Simulation summary

Task: estimate the r²SCAN+SOC result for monoclinic CdICl [P21/m].
Answer: r²SCAN energy gap with spin-orbit interaction 2.80 eV

Q: What does r²SCAN+SOC give for monoclinic C9H18S2Te [P21]?
A: The r²SCAN energy gap with spin-orbit interaction is 3.38 eV.

Q: What does r²SCAN+SOC give for tetragonal LiCuI2 [I-42d]?
A: The r²SCAN energy gap with spin-orbit interaction is 2.71 eV.

Q: What does r²SCAN+SOC give for cubic YOF [F-43m]?
A: The r²SCAN energy gap with spin-orbit interaction is 6.29 eV.
As measured, YOF (R-3m) has a band gap of 7.2 eV (powder).